Compound, Symmetry, System, Method, Remark, Result, lab value
SiSe2 (silicon diselenide), "I-42d, No. 122", "Si vacancy (VSi), in the growth that favours it most", r2SCAN+rVV10 with HSE06 band edges, further charges may be stable, formation energy with the Fermi level at midgap 1.86 eV, -
Mn2Pt5Sn intermetallic, "Pbam, No. 55", -, r2SCAN, -, Bader partial charge averaged over Mn sites 1.07 e; Bader partial charge averaged over Pt sites -0.62 e; Bader partial charge averaged over Sn sites 0.95 e, -
CsMgAgS2 (cesium magnesium silver sulfide), "Cmme, No. 67", -, AM05, -, frequency of the lowest Γ-point optical mode (negative values denote imaginary frequencies) 25.10 cm⁻¹, -
HfPd2Al intermetallic, "I4/mmm, No. 139", -, M06-SX, -, theoretical band gap 0.00 eV, "HfPd2Al (L2_1, Fm-3m): band gap = 0 eV (a metal, no gap)"
Sc2SSeH2, P-3m1, -, WC, -, mh* (harmonic average over directions) 0.155 mₑ, -
Ba3AuN (barium gold nitride), "P21/m, No. 11", -, r2SCAN+rVV10, -, R at λ = 450 nm 29 %; R at λ = 550 nm 35 %; R at λ = 633 nm 32 %; R at λ = 650 nm 32 %, -
TaNbPt2Pd8 intermetallic, "C2/m, No. 12", +3% uniaxial strain along [100], r2SCAN, -, longest Pt–X distance (X = first-shell neighbor) 2.824 Å; average strain perpendicular to the loading direction -1.080 %, -
LaScGa6 intermetallic, "P4/mmm, No. 123", -, r2SCAN, "metallic, and in good metals electrons carry most of the heat", bulk modulus divided by modulus of rigidity 1.81; longitudinal elastic wave velocity (vl) 4.38 km s⁻¹; transverse wave speed cT 2.47 km s⁻¹; mean acoustic wave velocity 2.75 km s⁻¹; T_Debye 304 K; κ_min 0.72 W/(m K), -
HfZrSi2As2, "P4mm, No. 99", -, OFR2, -, formation energy per atom -0.78 eV/atom, -
Ag(C6H6N4)(PF6), "P-1, No. 2", -, r2SCAN+rVV10, -, CBM effective mass 2.00 mₑ, -
tetragonal spinel copper manganite, -, -, r2SCAN, -, tensile strain at maximum stress 16 %; σ_ideal for tension along a cube edge 15.9 GPa, -
C7H6N2, "P21, No. 4", at 0.5 GPa, PET-OMAD-S+D3(BJ) (machine-learned potential), -, average volume per atom 8.6 A^3/atom, "C7H6N2 (P21) at ambient pressure: volume = 9.55 Å³/atom (110 K, diffraction)"
In3Ga3P4As2, "C222, No. 21", 1 + 1 superlattice, r2SCAN, -, CBM effective mass 0.08 mₑ, -
Y6SnSi2Te3, "C2/m, No. 12", -, r2SCAN+rVV10, -, elastic tensor component C11 140 GPa; elastic tensor component C12 21.3 GPa; elastic tensor component C13 25.9 GPa; elastic tensor component C22 111 GPa; elastic tensor component C23 56.6 GPa; elastic tensor component C33 108 GPa, -
ScBiS3 (scandium bismuth sulfide), "R3c, No. 161", +0.8% uniaxial strain along [1-100], HSE06, -, frequency of the lowest Γ-point optical mode (negative values denote imaginary frequencies) 44.21 cm⁻¹, -
La2FeNi3As4 (lanthanum iron nickel arsenide), "P-4m2, No. 115", -, r2SCAN, -, d ln M/d ln V 0.91; bulk modulus (K) 115 GPa, -
BaNiPdAs2 (barium nickel palladium arsenide), "I-4m2, No. 119", -, r2SCAN, -, spectral width of the hyperbolic regime 0.00 eV; mean imaginary dielectric constant ε₂ due to interband transitions at wavelengths of 800 to 2500 nm 19, -
Tl2SiS3, "C2/m, No. 12", -, SG4, -, theoretical direct band gap 1.713 eV, Tl2SiS3 (P-1): band gap = 2.6 eV
Ba3Pd4Al7 intermetallic, "C2/m, No. 12", -, r2SCAN, -, DOS at the Fermi level 0.49 per eV per atom, -
RbNaS (rubidium sodium sulfide), "P4/nmm, No. 129", "Cl on the S site (ClS), in the growth that favours it most", r2SCAN+rVV10 with HSE06 band edges, further charges may be stable, ΔEf(q = +1) with the Fermi energy at the VBM -2.04 eV; ΔEf(q = 0) with the Fermi energy at the VBM 1.35 eV, -
Sr8InGa2, Imm2, -, r2SCAN, -, formation energy per atom -0.29 eV/atom, -
CsPb(CO3)F (cesium lead carbonate fluoride), "P-6m2, No. 187", holes in the valence band, r2SCAN + SOC, -, Seebeck coefficient at 600 K and a carrier concentration of 1e+18 cm⁻³ 639 μV/K; Seebeck coefficient at 600 K and a carrier concentration of 1e+19 cm⁻³ 441 μV/K; Seebeck coefficient at 600 K and a carrier concentration of 1e+20 cm⁻³ 249 μV/K; Seebeck coefficient at 600 K and a carrier concentration of 1e+21 cm⁻³ 84 μV/K, -
Fr2YInCl6 (francium yttrium indium chloride), "Fm-3m, No. 225", -, r2SCAN+rVV10, -, dNN(Y–Cl) 2.62 Å; dNN(In–Cl) 2.99 Å; dNN(Fr–Cl) 3.97 Å, -
Ni3H4 (nickel hydride), "Pm-3m, No. 221", -, r2SCAN, -, mass density 6.67 g/cm3; cohesion energy 3.35 eV/atom; N(EF) 0.163 per eV per atom, -